Task: estimate the DFT (PBEsol) result for V2WCN2 in P3m1.
Answer: bulk modulus 364 GPa

Experiment gives KI (Fm-3m) a volume of 43.78 Å³/atom (diffraction).
Q: What does DFT (PBEsol) give for rock-salt KI?
A: The cell volume per atom is 43.1 Å3/atom.

Q: What does r2SCAN+rVV10 give for ordered CrI$_{1.5}$Br$_{1.5}$ in No. 1?
A: The cell volume per atom is 30.7 Å3/atom.

Task: estimate the r2SCAN meta-GGA result for AuSiSb in No. 160.
Answer: magnetic moment 0.00 μ_B/atom